DFT results

With HSE06 hybrid DFT, we obtain for AcLa2S6Tl3 [C2/m, #12] a calculated minimum direct energy gap of 3.00 eV, a bandgap calculated with spin–orbit coupling (SOC) of 2.64 eV and a calculated smallest same-k valence-to-conduction gap with SOC of 2.85 eV.
With HSE06 hybrid DFT, we obtain for C9H8N4 [P42/n] a calculated minimum direct energy gap of 7.38 eV and a bandgap calculated with spin–orbit coupling (SOC) of 7.37 eV.
Calculations on Cs8HfMo6O24 [C2/m, #12] with r2SCAN meta-GGA yield a calculated minimum direct energy gap of 4.51 eV and a bandgap calculated with spin–orbit coupling (SOC) of 4.49 eV.
Calculations on SrCoPoO5 [C2/c] with HSE06 hybrid DFT yield a calculated minimum direct energy gap of 0.95 eV and a bandgap calculated with spin–orbit coupling (SOC) of 0.93 eV.
Calculations on As2LiO7Sc [C2, #5] with HSE06 hybrid DFT yield a calculated minimum direct energy gap of 6.00 eV and a bandgap calculated with spin–orbit coupling (SOC) of 5.90 eV.
In the lab, Ba2CaO6W (I4/m) shows a band gap of 3.6 eV (powder, diffuse reflectance) and an optical gap of 3.6 eV (at room temperature, from the onset of optical absorption). Calculations on Ba2CaO6W [I4/m, #87] with HSE06 hybrid DFT yield a calculated minimum direct energy gap of 4.37 eV and a bandgap calculated with spin–orbit coupling (SOC) of 4.33 eV.
Calculations on MgCdSe2 [P-4m2] with HSE06 hybrid DFT yield a calculated minimum direct energy gap of 2.49 eV and a bandgap calculated with spin–orbit coupling (SOC) of 2.36 eV.
In the lab, PtSbY (F-43m) shows a band gap of 0.16 eV (high-temperature resistivity). Calculations on PtSbY [F-43m, #216] (using the r²SCAN-relaxed structure) with DD-r2SCANH yield a calculated minimum direct energy gap of 0.68 eV.
Measurements on HfO2 (phase not stated) find a smallest direct gap of 5.9 eV. Calculations on HfO2 [Pnma, #62] with HSE06 hybrid DFT yield a calculated minimum direct energy gap of 6.47 eV.
With HSE06 hybrid DFT, we obtain for F4OOs [P21/c, #14] a calculated minimum direct energy gap of 2.56 eV, a bandgap calculated with spin–orbit coupling (SOC) of 2.61 eV and a calculated smallest same-k valence-to-conduction gap with SOC of 2.61 eV.
With r2SCAN+U, we obtain for Mn2NiO6 [P42/mnm, #136] a calculated minimum direct energy gap of 0.05 eV.
With HSE06 hybrid DFT, we obtain for Li2LuSiN3 [C2/m] a calculated minimum direct energy gap of 3.80 eV and a bandgap calculated with spin–orbit coupling (SOC) of 3.80 eV.
In experiments on O3Tm2 (Ia-3), the band gap is 5.4 eV (optical edge). Calculations on C-type O3Tm2 with HSE06 hybrid DFT (remark: 4f levels left out) yield a calculated minimum direct energy gap of 5.65 eV.
Calculations on Ag2Cl6Hf [P-31m, #162] with HSE06 hybrid DFT yield a calculated minimum direct energy gap of 4.13 eV, a bandgap calculated with spin–orbit coupling (SOC) of 3.99 eV and a calculated smallest same-k valence-to-conduction gap with SOC of 4.09 eV.
As measured, CdGeP2 (I-42d) has a band gap of 1.72 eV (chalcopyrite, 298 K, direct). Calculations on chalcopyrite CdGeP2 (using the r²SCAN-relaxed structure) with r2SCAN0 yield a calculated minimum direct energy gap of 2.52 eV.
With HSEsol, we obtain for Cd5Cs2Te6 [P-4m2, #115] a calculated minimum direct energy gap of 1.24 eV, a bandgap calculated with spin–orbit coupling (SOC) of 1.09 eV, a volumetric mass density of 5.38 g/cm³ and a formation energy ΔEcp relative to the most competing phases of 84 meV atom⁻¹.